First-principles data

| Compound | Space group | System | Functional | Remark | Result | experimental value |
|---|---|---|---|---|---|---|
| KNpTiO₅ | C2/c | - | DFT (r2SCAN) | - | ΔE_hull 67 meV/atom; cohesive energy Ec 6.10 eV atom⁻¹; volumetric mass density 5.15 g cm⁻³; SOC-corrected formation energy -3.104 eV atom⁻¹ | - |
| Hf₆CN₅ | C2/m | - | DFT (r2SCAN) | - | relative spread of the superconducting gap Δk across the Fermi surface in r2SCAN 51 %; ξ_clean (r²SCAN) 195 nm; defect-free London length λL with the r2SCAN functional 38 nm; twice the first moment of the Eliashberg function α²F(ω) in r2SCAN 983 meV²; Allen-Dynes logarithmic average frequency ωln calculated with the r2SCAN functional 27.1 meV; depairing current density Jd of the defect-free crystal 35 MA/cm² | - |
| Ba₈Sr₂Ca | C2/m | - | DFT (r2SCAN) | - | elastic modulus c46 -2.5 GPa | - |
| ordered In₀.₈₇₅Al₀.₁₂₅P | F4̄3m | Pᵢ defect, in the growth that favours it most | r2SCAN+rVV10 with HSE06 band edges | - | formation energy at the VBM for charge state +3 1.83 eV; formation energy at the VBM for charge state +2 1.95 eV; formation energy at the VBM for charge state +1 2.19 eV; formation energy at the VBM for charge state 0 2.53 eV; formation energy at the VBM for charge state -1 3.86 eV | - |
| LaSn | Cmcm | - | DFT (r2SCAN) | - | ħω_ph at 50% of cumulative ρ(77 K) 10 meV | - |
| V₅O₁₂ | P2₁/c | - | r2SCAN+U | - | mean atomic volume 14.7 Å^3/atom | - |
| ordered Zr₀.₅Ti₀.₅S₂ | P2/m | - | r2SCAN+rVV10 | - | rms displacement of S along the a axis at 298 K 0.090 angstrom; rms displacement of S along the b axis at 298 K 0.083 angstrom; rms displacement of S along c at 298 K 0.093 angstrom | - |
| C10H6Br2Cl4CuN2 | C2/c | - | hybrid DFT (HSE06) | - | max. abs. magnetic moment per Cu atom (within atomic spheres) 0.68 μ_B | - |
| Ruddlesden-Popper Sr₂TiO₄ | - | - | hybrid DFT (HSE06) | - | calculated E_gap 3.52 eV | band gap = 3.33 eV (Ruddlesden-Popper n=1 layered perovskite, tetragonal, powder, UV-Vis diffuse reflectance) |
| RbKTe | Pnma | - | r2SCAN+rVV10 | - | magnitude of CQ(K) 1.30 MHz; K NQR frequency ν_NQR (highest line) 0.690 MHz; zz component of the Te electric-field-gradient tensor in its principal axis system 1.45 ×10²¹ V/m²; EFG asymmetry parameter η at the Te site 0.10 | - |
| montroydite (HgO) | Pnma | +1.5% uniaxial strain along [100], other dimensions held | PBEsol+D3(BJ) | doubtful: it relaxed to a cell whose proportions differ from the given one's by over 8% | calculated E_gap 0.28 eV | unstrained HgO (Pnma): band gap = 2.19 eV (powder, photoconductivity) |
| MnFe₂F₆ | P4₂/mnm | - | r2SCAN+U | - | elastic modulus c11 119 GPa; elastic modulus c12 94.6 GPa; elastic modulus c13 87.1 GPa; elastic modulus c33 169 GPa; elastic modulus c44 32.0 GPa; elastic modulus c66 78.6 GPa | - |
| BiMgNi₂O₆ | R3 | - | r2SCAN+U | - | elastic modulus c11 265 GPa; elastic modulus c12 143 GPa; elastic modulus c13 105 GPa; elastic modulus c33 232 GPa; elastic modulus c44 61.8 GPa; elastic modulus c14 -1.5 GPa | - |
| cubic Sc2O3 | Ia-3 | (110) surface, ending in Sc over 3 O and, on the other side, ending in ScO2 over Sc2O2 | DFT (r2SCAN) | - | γ_avg 1.46 J m-2; occupied surface-state energy relative to the VBM 0.30 eV; depth of empty surface states below the conduction band minimum 0.21 eV; isotropic part of the mean tensile surface stress 0.7 N/m | - |
| anatase TiO2 | I41/amd | Pd substituting for Ti, 1 in 10 | hybrid DFT (HSE06) | - | calculated maximum bandgap in the neighbourhood of the Fermi energy 3.316 eV; calculated highest occupied to lowest unoccupied eigenvalue gap 3.316 eV | undoped TiO2 (anatase, I41/amd): band gap = 3.2 eV |
| Na₃V₄O₁₂ | P1 | - | DFT (r2SCAN) | - | shear elastic modulus 25 GPa; Young's modulus 67 GPa | - |
| Cu2MgSiSe4 | Pmn21 | electrons | r2SCAN + SOC | - | maximum PF/τ at 300 K 6.9 ×10¹⁰ W/(m K² s); maximum PF/τ at 600 K 20 ×10¹⁰ W/(m K² s); maximum PF/τ at 900 K 31 ×10¹⁰ W/(m K² s) | - |
| BiNi₂FeO₆ | R3 | - | r2SCAN+U | - | shear elastic modulus 80.1 GPa; Young's modulus 209 GPa; Poisson's ratio ν 0.31; volumetric mass density 7.23 g cm⁻³; modulus of hydrostatic compression 179 GPa; AU 0.05 | - |
| WSSe monolayer (S side down)/In(101) interface | - | - | r2SCAN+rVV10 | - | energy per unit area to separate the interface into unrelaxed slabs 0.424 J m-2; equilibrium interlayer distance deq 3.16 angstrom; contact work function 3.894 eV; change in vacuum level upon adsorption of the 2D material -0.354 eV | - |
| MnPtNiGa | F-43m | at 12 GPa | PET-OMat-S (machine-learned potential) | - | mean atomic volume 12.8 Å^3/atom | - |
| BiAuO2 | P21/m | at 600 K | r2SCAN+rVV10 | - | κph 2.4 W/mK; lattice thermal conductivity κl in the absence of isotopic disorder 2.4 W/mK; κ_lat (grain size 100 nm) 1.9 W/mK; phononic thermal diffusivity 1.1 mm²/s; heat capacity at constant volume (Cv) 2.32 MJ/(m³ K); Cv-weighted anharmonic phonon linewidth as % of frequency 6.4 | - |
| K₃Sc(PO₄)₂ | P3̄ | - | DFT (r2SCAN) | - | conduction-band Fröhlich electron–phonon coupling constant 7.68; average energy of the polar longitudinal-optic modes 51 meV | - |
| Tm₃PbGe | Pm3̄m | - | DFT-PBEsol | - | electronic density of states near the Fermi level (within about 0.2 eV) 5.487 states/eV per atom; spin polarization around the Fermi energy -92.28 %; maximum spin magnetic moment on a single atom 1.376 μ_B | - |
| Ti₃Au₅ | P4/mmm | +2.25% shear strain between [001] and [100] | DFT (r2SCAN) | - | average nearest-neighbor distance 2.784 angstrom; minimum distance from Ti to its nearest neighbors 2.778 angstrom; largest Ti–ligand distance in the first coordination shell 2.954 angstrom | - |